Si2As2O in Cmc21
functional: PET-MAD-S 1.6 (machine-learned potential)
lowest optical phonon at the zone centre (negative if imaginary): 74.89 cm⁻¹
mean lattice thermal conductivity at 300 K: 19.06 W/(m K)
mean lattice thermal conductivity at 300 K with a single isotope of each element: 19.13 W/(m K)

PtS in P42/mmc
functional: DFT (PBEsol)
lowest optical phonon at the zone centre (negative if imaginary): 107.5 cm⁻¹
mean lattice thermal conductivity at 300 K: 57.70 W/(m K)
lattice thermal conductivity across the c axis at 300 K: 58.45 W/(m K)
lattice thermal conductivity along the c axis at 300 K: 56.20 W/(m K)
mean lattice thermal conductivity at 300 K with a single isotope of each element: 59.87 W/(m K)

NiCuSn in I4mm
functional: MACE-MPA-0 (machine-learned potential)
lowest optical phonon at the zone centre (negative if imaginary): 131.4 cm⁻¹

Ta2GeSi3 in P4mm
functional: PET-MAD-S 1.6 (machine-learned potential)
lowest optical phonon at the zone centre (negative if imaginary): 125.5 cm⁻¹

rock salt TaC, (001) in-plane biaxial strain of +1%, no out-of-plane cell relaxation
functional: r2SCAN meta-GGA
lowest optical phonon at the zone centre (negative if imaginary): 508.6 cm⁻¹
resistivity from phonons at 300 K (in the basal plane): 24.80 μΩ cm
resistivity from phonons at 300 K (along c): 20.47 μΩ cm
electron-phonon coupling constant λ: 1.095
electrons' mean free path at 300 K: 3.154 nm
measured: unstrained TaC (cubic (A1), Fm-3m): resistivity 25 μΩ cm; unstrained TaC (fcc, Fm-3m): resistivity 30 μΩ cm (pyrolytic deposit); unstrained TaC (rock salt, Fm-3m): electron–phonon coupling constant 0.65 (powder, by McMillan's formula, specific heat and Tc with McMillan formula)

Al2PSb in P-4m2, at 2 GPa
functional: DFT (PBEsol)
lowest optical phonon at the zone centre (negative if imaginary): 83.47 cm⁻¹
mean lattice thermal conductivity at 300 K: 30.60 W/(m K)
lattice thermal conductivity across the c axis at 300 K: 34.13 W/(m K)
lattice thermal conductivity along the c axis at 300 K: 23.54 W/(m K)
mean lattice thermal conductivity at 300 K with a single isotope of each element: 31.21 W/(m K)

L12 ScGa3, under biaxial strain of -1.5% in the (111) plane
functional: r2SCAN meta-GGA
lowest optical phonon at the zone centre (negative if imaginary): 126.4 cm⁻¹

GaAlNP in Pmm2
functional: PET-MAD-S 1.6 (machine-learned potential)
lowest optical phonon at the zone centre (negative if imaginary): 162.2 cm⁻¹

TiBr2 in Fm-3m
functional: MACE-MPA-0 (machine-learned potential)
lowest optical phonon at the zone centre (negative if imaginary): 65.90 cm⁻¹

ordered Ga0.5Al0.5N in P3m1
functional: DFT (PBEsol)
lowest optical phonon at the zone centre (negative if imaginary): 116.1 cm⁻¹
mean lattice thermal conductivity at 300 K: 137.5 W/(m K)
lattice thermal conductivity across the c axis at 300 K: 165.9 W/(m K)
lattice thermal conductivity along the c axis at 300 K: 80.53 W/(m K)
mean lattice thermal conductivity at 300 K with a single isotope of each element: 147.1 W/(m K)

SrSn2P2 in P-3m1
functional: DFT (PBEsol)
lowest optical phonon at the zone centre (negative if imaginary): 37.76 cm⁻¹

Mo2GeSi3 in P4mm
functional: DFT (PBEsol)
lowest optical phonon at the zone centre (negative if imaginary): 164.7 cm⁻¹
resistivity from phonons at 300 K (in the basal plane): 18.80 μΩ cm
resistivity from phonons at 300 K (along c): 13.22 μΩ cm
electron-phonon coupling constant λ: 0.092
electrons' mean free path at 300 K: 33.51 nm